crystal  symmetry  case  experiment  method  volume [Å³ per atom]
rhombohedral Ga2Al5P6As  R3m, rhombohedral  at 4 GPa  -  PBEsol  19.8
orthorhombic Ag2YF6  Immm, orthorhombic  -  -  r2SCAN  13.8
tetragonal OsSrBa2O6  I4/m, tetragonal  -  -  r2SCAN  15.6
monoclinic Pd2IrLa4  C2/m, monoclinic  -  -  r2SCAN  28.7
orthorhombic AuK3H4  Pmmn, orthorhombic  -  -  r2SCAN  18.5
triclinic WSrN3  P1, triclinic  -  -  r2SCAN  14.4
Na2LiBiBr6  R3  -  -  r2SCAN+rVV10  29.9
tetragonal Co2B  I4/mcm, tetragonal  -  volume = 8.85 Å³/atom (diffraction)  r2SCAN  8.6
AlSrLiF6 (LiSAF)  -  -  -  r2SCAN  12.7
trigonal PuNiBiO6  P-31c, trigonal  -  -  r2SCAN+U  13.5
trigonal Bi2Ag2CaBa  P-3m1, trigonal  -  -  r2SCAN+rVV10  29.2
triclinic C11H19N3O6  P-1, triclinic  -  -  r2SCAN+rVV10  8.2